Calculated properties

formula  space group  method  remark  result  measured
In₅NP₃As  Cm, monoclinic  PET-OMAD-S+D3(BJ) (machine-learned potential)  -  shear modulus (Hill average) 31.06 GPa; Young's modulus (Hill average) 81.87 GPa; Poisson's ratio (Hill average) 0.318; Vickers hardness (empirical estimate) 4.690 GPa; longitudinal speed of sound in a polycrystal 4.608 km/s; transverse speed of sound in a polycrystal 2.381 km/s  -
Ca₂IrInN  P4/mmm, tetragonal  PET-OMat-S (machine-learned potential)  -  shear modulus (Hill average) 33.46 GPa; Young's modulus (Hill average) 87.17 GPa; elastic constant C11 107.8 GPa; elastic constant C12 9.30 GPa; elastic constant C13 54.64 GPa; elastic constant C33 345.1 GPa  -
Ru3Ni  P-6m2  PET-OMat-S (machine-learned potential)  -  shear modulus (Hill average) 137.2 GPa; Young's modulus (Hill average) 350.7 GPa; elastic constant C11 468.4 GPa; elastic constant C12 162.7 GPa; elastic constant C13 154.9 GPa; elastic constant C33 484.6 GPa  -
Sc₄Cu₃Pd  Cmmm, orthorhombic  PET-OMat-S (machine-learned potential)  -  shear modulus (Hill average) 33.50 GPa; Young's modulus (Hill average) 89.32 GPa; Poisson's ratio (Hill average) 0.333; longitudinal speed of sound in a polycrystal 4.857 km/s; transverse speed of sound in a polycrystal 2.430 km/s; elastic Debye temperature 312.9 K  -
Ca₄Ni₄Al  C2/m, monoclinic  MACE-MPA-0 (machine-learned potential)  -  shear modulus (Hill average) 29.08 GPa; Young's modulus (Hill average) 72.52 GPa; Poisson's ratio (Hill average) 0.247; longitudinal speed of sound in a polycrystal 4.821 km/s; transverse speed of sound in a polycrystal 2.795 km/s; elastic Debye temperature 335.2 K  -
Y₂VAsO₈  I4̄m2, tetragonal  PET-OMat-S+D3(BJ) (machine-learned potential)  -  shear modulus (Hill average) 52.16 GPa; Young's modulus (Hill average) 138.2 GPa; elastic constant C11 235.4 GPa; elastic constant C12 45.68 GPa; elastic constant C13 86.41 GPa; elastic constant C33 300.2 GPa  -
CsAgPbF₆  P312, trigonal  SevenNet-l3i5 (machine-learned potential)  -  shear modulus (Hill average) 6.13 GPa; Young's modulus (Hill average) 16.51 GPa; elastic constant C11 31.61 GPa; elastic constant C12 21.69 GPa; elastic constant C13 12.77 GPa; elastic constant C33 17.47 GPa  -
InGa3N3As  Cm  SevenNet-l3i5 (machine-learned potential)  -  shear modulus (Hill average) 34.99 GPa; Young's modulus (Hill average) 93.56 GPa; Poisson's ratio (Hill average) 0.337; Vickers hardness (empirical estimate) 5.284 GPa; longitudinal speed of sound in a polycrystal 4.905 km/s; transverse speed of sound in a polycrystal 2.433 km/s  -
Y₂NbVO₈  I4̄m2, tetragonal  PET-MAD-S 1.6 (machine-learned potential)  -  shear modulus (Hill average) 47.70 GPa; Young's modulus (Hill average) 127.7 GPa; highest zone-centre vibration of the computed cell 898.3 cm⁻¹; energy of mixing from YVO4 and YNbO4 in the I41/amd structure 0.693 meV/atom; Poisson's ratio (Hill average) 0.339; longitudinal speed of sound in a polycrystal 6.619 km/s  -
CsBaP  P4/nmm, tetragonal  DFT-r2SCAN  -  shear modulus (Hill average) 5.53 GPa; Young's modulus (Hill average) 14.86 GPa; elastic constant C11 28.59 GPa; elastic constant C12 5.01 GPa; elastic constant C13 11.97 GPa  -
magnesium silicon nitride  P3m1, trigonal  DFT-PBEsol  -  shear modulus (Hill average) 82.43 GPa; Young's modulus (Hill average) 210.8 GPa; elastic constant C11 297.9 GPa; elastic constant C12 110.7 GPa; elastic constant C13 71.66 GPa  MgSiN2 (Pna21): shear modulus = 113 GPa (powder), Young's modulus = 281 GPa (ceramic)
Pt₃Au₅  Cmmm, orthorhombic  EAM (force field)  doubtful: it relaxed to a cell whose proportions differ from the given one's by over 8%  shear modulus (Hill average) 32.60 GPa; Young's modulus (Hill average) 92.72 GPa; Poisson's ratio (Hill average) 0.422; longitudinal speed of sound in a polycrystal 3.470 km/s; transverse speed of sound in a polycrystal 1.273 km/s; elastic Debye temperature 170.1 K  -
BaPt  P63/mmc  DFT-HSE06  -  shear modulus (Hill average) 19.17 GPa; Young's modulus (Hill average) 51.18 GPa; elastic constant C11 72.12 GPa; elastic constant C12 39.13 GPa; elastic constant C13 33.92 GPa; elastic constant C33 113.0 GPa  -
Pd₇Sb  Fm3̄m, cubic  PET-OMat-S (machine-learned potential)  -  shear modulus (Hill average) 37.89 GPa; Young's modulus (Hill average) 104.8 GPa; elastic constant C11 174.9 GPa; elastic constant C12 136.4 GPa; elastic constant C44 59.44 GPa; Poisson's ratio (Hill average) 0.383  -
Mn3Pt5  P2/m  PET-OMat-S (machine-learned potential)  -  shear modulus (Hill average) 63.83 GPa; Young's modulus (Hill average) 170.4 GPa; Poisson's ratio (Hill average) 0.335; longitudinal speed of sound in a polycrystal 4.054 km/s; transverse speed of sound in a polycrystal 2.019 km/s; elastic Debye temperature 272.8 K  -
La₂RuCuZn₄  Amm2, orthorhombic  PET-MAD-S 1.6 (machine-learned potential)  -  shear modulus (Hill average) 22.81 GPa; Young's modulus (Hill average) 62.07 GPa; Poisson's ratio (Hill average) 0.360; longitudinal speed of sound in a polycrystal 3.715 km/s; transverse speed of sound in a polycrystal 1.735 km/s; elastic Debye temperature 216.9 K  -